DFT results

HSE06 predicts that tetragonal Pb₄ZrTi₃O₁₂ (space group I4mm) has an E_form of -2.41 eV per atom.

r2SCAN predicts that hexagonal ZrNbFe₃Rh (space group P6̄m2) has an E_form of -0.21 eV per atom.

r2SCAN+U gives triclinic NiV₂(PO₄)₃ (space group P1̄) an E_form of -2.38 eV per atom.

BEEF-vdW gives cubic Sc₄Pt₄BiSb₃ (space group P4̄3m) an E_form of -1.04 eV per atom.

r2SCAN gives monoclinic TlAg₂IF₂ (space group P2₁/m) an E_form of -1.11 eV per atom.

r2SCAN gives cubic Si₇C (space group P4̄3m) an E_form of 0.19 eV per atom.

r2SCAN gives BiAlCl6 (space group R3) an E_form of -1.45 eV per atom.

r2SCAN gives tetragonal Sc₂GaAlN₄ (space group I4̄) an E_form of -1.42 eV per atom.

SevenNet-l3i5 (machine-learned potential) gives trigonal RbCdInI₆ (space group P312) an E_form of -0.89 eV per atom.

r2SCAN+rVV10 gives orthorhombic SrGdAgTe₂Se (space group Cmcm) an E_form of -1.52 eV per atom.

Measurements on ZrCo (Pm-3m) find a formation enthalpy of -71.6 kJ/mol (298 K, direct synthesis calorimetry). PBE gives B2 ZrCo (space group Pm-3m) an E_form of -0.31 eV per atom.

MS2 gives GeTl2S4 (space group C2/m) (remark: doubtful: it includes the strain energy of another functional's geometry) an E_form of -0.08 eV per atom.